Computed values

Formula	Symmetry	System	Theory	Remark	V/N [A^3/atom]	measured
NaMgSbCl6	P312	-	BLYP	-	27.4	-
Cu2CoO3	Pmmn, No. 59	-	r2SCAN+U	-	10.1	volume = 9.98 Å³/atom (diffraction)
Au4Se4Br3Cl	P1	-	DFT-PBEsol	-	27.5	-
Zr3Ti2Ga3	P6_3/mcm, No. 193	-	DFT-r2SCAN	-	18.7	volume = 18.94 Å³/atom (diffraction)
PdNi2In	P4/mmm, No. 123	-	DFT-r2SCAN	-	13.8	-
Pb3SnS4	R-3m, No. 166	-	PET-MAD-S 1.6 (machine-learned potential)	-	26.3	-
ordered Hg0.5Cd0.5GeO3	C2/c, No. 15	-	DFT-r2SCAN	-	13.8	-
cubic perovskite CaCrO3	-	-	DFT-r2SCAN	not the ground state	10.6	-
Ba2AgGa2O6	C2/m, No. 12	-	DFT-PBEsol	-	17.5	-
GeO2	I-42d	-	SCAN+rVV10	-	15.4	GeO2 (P42/mnm): volume = 9.22 Å³/atom (diffraction)
titanium dioxide	Pna2_1, No. 33	+1% [010] uniaxial strain	LDA+U	-	24.4	unstrained TiO2 (P42/mnm): volume = 10.39 Å³/atom (diffraction)
HfTa2Mo3C6	P4/mmm, No. 123	-	optPBE-vdW	-	11.1	-